First-principles data

Crystal, Symmetry, System, Theory, Result, experiment
Co2AlSi2, P3m1, -, r2SCAN, E_compound − E_competing phases -24 meV per atom; total DOS at the Fermi energy 0.27 per eV per atom, -
monoclinic NaCo₄O₅, No. 6, -, r2SCAN+U, maximum magnetic moment on an individual atom 2.59 μB; μ0M 0.00 T; ferromagnetic stabilization energy relative to the lowest competing magnetic order -56.3 meV per magnetic atom, -
hexagonal Ti₂AlN, No. 194, "In_Al center, site fraction 1/8", r2SCAN, substitutional energy 0.4 eV, -
Li2RuTe2, P-3m1, -, r2SCAN+rVV10, net magnetic moment μ 0.0 μ_B/atom, -
tetragonal TiOs₂Si₂, No. 139, -, PBE, atomic volume 16 A^3/atom, -
alpha-LiGaO2, R-3m, on the lattice of LiRhO2, HSE06@PBE, theoretical smallest direct gap 4.696 eV, "unstrained LiGaO2 (orthorhombic, Pna21): band gap 5.6 eV"
orthorhombic LaIr₃Ga₂, No. 65, -, r2SCAN, density 13.33 g cm⁻³; E_compound − E_competing phases 199 meV per atom; E_coh per atom 5.71 eV atom⁻¹; total DOS at the Fermi energy 0.55 per eV per atom, -
MgH2P2O5, Ama2, -, PBE, density 1.03 g cm⁻³; E_coh per atom 4.68 eV atom⁻¹, -
tetragonal ZrSiO, No. 129, -, r2SCAN, density 5.66 g cm⁻³; E_compound − E_competing phases 260 meV per atom; E_coh per atom 6.34 eV atom⁻¹; total DOS at the Fermi energy 0.18 per eV per atom, -
tetragonal CsK₂FeO₄, No. 121, -, r2SCAN+U, density 3.41 g cm⁻³, -
cubic CaCl₂, No. 225, -, LDA, direction-averaged hole mass mh (harmonic mean) 0.838 m_0; modulus of rigidity (Hill average) 17.20 GPa; aggregate Young's modulus Y (VRH) 46.31 GPa; elastic stiffness coefficient c11 106.1 GPa; elastic stiffness coefficient c12 22.01 GPa, -
orthorhombic BaAlPH₂, No. 62, -, r2SCAN+rVV10, theoretical minimum direct energy gap 2.30 eV, -
orthorhombic Cs₂ZnO₂, No. 72, Oᵢ center, PBEsol, O binding energy (one added atom) 0.54 eV; lattice volume expansion due to a single oxygen interstitial 32.6 Å^3; change in the cell's net magnetic moment due to a single oxygen interstitial 0.00 μB, -
IrPtAg2, P4/mmm, -, PET-OMat-S (machine-learned potential), "elastic stiffness coefficient c44 46.43 GPa; VRH Poisson's ratio 0.384; longitudinal acoustic velocity (polycrystalline average) 3.767 km/s; speed of sound (shear waves, polycrystal) 1.634 km/s; Debye temperature (elastic) 216.8 K", -
orthorhombic HgCd₂F₆, No. 71, -, r2SCAN+rVV10, density 7.49 g cm⁻³; E_compound − E_competing phases 2 meV per atom; E_coh per atom 3.17 eV atom⁻¹, -
tetragonal ThTiAsH, No. 129, -, PBEsol, density 8.82 g cm⁻³; total DOS at the Fermi energy 0.56 per eV per atom, -
hexagonal Mo₂AlN, No. 194, -, PBEsol, density 7.698 g cm⁻³; average nearest-neighbour interatomic distance 2.297 Å; lattice parameter a 2.831 Å; cell length c 14.47 Å; avg. NN distance at the Mo site (3 neighbors) 2.138 Å, -
orthorhombic Ba₂ZnP₂, No. 72, -, DD-RSH-CAM with spin-orbit coupling, "theoretical smallest vertical gap relative to the band gap Eg, both from DD-RSH-CAM 0.13 eV", -
wurtzite AlN, No. 186, under uniaxial strain of -0.75% in the [112̄0] direction, PBEsol, B0 205 GPa, unstrained AlN (P63mc): bulk modulus 211 GPa
monoclinic Cr₄F₁₁, No. 15, -, r2SCAN+U, maximum magnetic moment on an individual atom 2.83 μB; μ0M 0.00 T; ferromagnetic stabilization energy relative to the lowest competing magnetic order -75 meV per magnetic atom, -
TiAgMoAl5, P4/mmm, -, PBEsol, "speed of sound (shear waves, polycrystal) 3.841 km/s; Debye temperature (elastic) 510.7 K", -
tetragonal Na₂ZnGaH₂, No. 99, -, r2SCAN, net magnetic moment μ 0.0 μ_B/atom, -
AgBi2, I4/mcm, -, r2SCAN, density 10.95 g cm⁻³; E_coh per atom 2.31 eV atom⁻¹; total DOS at the Fermi energy 0.387 per eV per atom, -
monoclinic Lu₂MgSe₄, No. 10, -, r2SCAN+rVV10, density 6.68 g cm⁻³; E_compound − E_competing phases 38 meV per atom; E_coh per atom 5.00 eV atom⁻¹, -